Simulation summary

* Ba3Ti2O6 (I4/mmm): DFT-PBEsol average volume per atom 15.3 Å3/atom
* LiNb6Sb4Te10 (I-43m): DFT-r2SCAN average volume per atom 23.4 Å3/atom
* Ag5InF8 (I-4, tetragonal): r2SCAN shifted to the HSE06 gap static refractive index n(0) 1.83, ion-clamped dielectric constant 3.36, refractive index at 589 nm 1.90, Δn (long-wavelength limit) 0.003, birefringence value (Δn) at λ = 589 nm 0.022, direct absorption onset at α = 1 μm⁻¹ 2.61 eV
* Sc2Mg2Cu3 (R-3m, rhombohedral): DFT-r2SCAN CIELAB lightness L* 77, a* value 1, b* value 10, chroma C* 10
* Ag2ScO4 (C2/c, monoclinic): DFT-r2SCAN conduction-band density-of-states effective mass 4.5 m₀, conduction band effective density of states N_c at 300 K 2.4e+20 cm⁻³, separation between the lowest conduction band and the next one of the same spin 0.00 eV, m_h 4.2 m₀, m*_DOS,h 5.0 m₀, 300 K effective density of valence-band states N_V 2.8e+20 cm⁻³
* Ir3Ru on amorphous ZrO2: r2SCAN with HSE06 band edges (remark: a learned potential made the glass; doubtful) Φ_Bp 3.178 eV
* Zr2Rh (I4/mmm, tetragonal): DFT-r2SCAN (remark: metallic, and in good metals electrons carry most of the heat) ratio of bulk to shear moduli (K/G) 2.60, longitudinal elastic wave velocity (v_l) 5.10 km/s, shear wave velocity 2.57 km/s, v_m 2.88 km/s, Debye temperature T_D 320 K, minimum lattice contribution to the thermal conductivity 0.79 W/m-K; vs experiment: Zr2Rh (I4/mcm): Debye temperature = 212 K (calorimetric)
* pucherite (bismuth vanadate), point defect Vac_O, 8d: 0.15, 0.31, 0.04: r2SCAN with HSE06 band edges (remark: further charges may be stable) trap level E_t − E_v (+2/+1) 2.98 eV, trap depth E_c − E_t (+2/+1) 0.75 eV
* Al2WO6 (P42/mnm, tetragonal): DFT-HSE06 highest principal lattice thermal conductivity at 300 K from the Peierls–Boltzmann equation with the HSE06 hybrid functional 13.56 W/m-K
* Na(NH3)2NH2 (C2221, orthorhombic): r2SCAN+rVV10 VB1–VB2 splitting 0.00 eV
* chalcopyrite silver gallium selenide, point defect Re_Ga, sublattice concentration 1/8: SCAN+rVV10 calculated maximum gap around the Fermi energy 0.572 eV, calculated energy gap between occupied and unoccupied states 0.000 eV; vs experiment: undoped AgGaSe2 (I-42d): band gap = 1.8 eV (powder, optical band gap)
* K3AgPu2O9 (P-3m1): DFT-r2SCAN energy above the convex hull 37 meV/atom, cohesive energy of the solid 4.61 eV per atom, theoretical density 6.23 g/cm^3, SOC-corrected formation energy -2.185 eV per atom
* Li4CuCo5O12 (C2/m, monoclinic): r2SCAN+U shifted to the HSE06 gap calculated absorption onset energy minus bandgap 0.05 eV, direct absorption onset at α = 10 μm⁻¹ 1.30 eV, direct contribution to the absorption coefficient at 589 nm 21 per μm, η_max of an ideal 0.5 μm thick solar cell (direct transitions only) 30.4 %
* MnTi3O8 (P63mc, hexagonal): r2SCAN+U 300 K effective density of valence-band states N_V 3.5e+20 cm⁻³, energy separation to the next valence band of the same spin 0.00 eV, absolute energy difference between the majority- and minority-spin VBMs 0.14 eV
* AgZnGaTe3 (Cm, monoclinic), point defect Ga_Zn, Δμ at the growth limit of lowest defect ΔH_f: r2SCAN+rVV10 with HSE06 band edges defect formation energy with E_F halfway between the VBM and CBM 0.44 eV
* AsSO3F (P21/m, monoclinic): DFT (LDA) formation energy per atom -1.43 eV per atom
* KTl (P63/mmc): DFT-r2SCAN real part of the dielectric function at 633 nm -7.6, ε_2 at 633 nm 13
* SrCa2BiN (P4/mmm, tetragonal), point defect O_Bi, Δμ at the growth limit of lowest defect ΔH_f: r2SCAN+rVV10 with HSE06 band edges formation energy at the VBM for charge state +1 1.83 eV, formation energy at the VBM for charge state 0 2.16 eV, formation energy at the VBM for charge state -1 3.10 eV
* α-PtO2 (P-3m1): r2SCAN with spin–orbit coupling Seebeck coefficient at zero doping and 900 K with 1/τ(E) ∝ DOS(E) -629 uV/K
* TiSi2O6 (Pbca): DFT-r2SCAN Bader partial charge averaged over Ti sites 2.41 e, Bader partial charge averaged over Si sites 3.35 e, Bader partial charge averaged over O sites -1.52 e
* K2P3 (Fmmm): r2SCAN+rVV10 F_vib including zero-point energy at 50 K 35 meV/atom, F_vib including zero-point energy at 100 K 31 meV/atom, F_vib including zero-point energy at 200 K 11 meV/atom, F_vib including zero-point energy at 298 K -19 meV/atom, F_vib including zero-point energy at 600 K -154 meV/atom, F_vib including zero-point energy at 1000 K -391 meV/atom
* CeY2In3Te6 (C2/m, monoclinic): DFT-HSE06 calculated lowest direct bandgap 1.12 eV
* YZn3 (Pnma), (001) surface, ending in Y over Zn: DFT-r2SCAN surface energy γ 1.27 J m⁻²
* SrAg11Zn (C2/m, monoclinic): DFT-r2SCAN modulus of the zinc nuclear quadrupole coupling e²Qq/h 14.2 MHz, highest Zn NQR frequency 4.17 MHz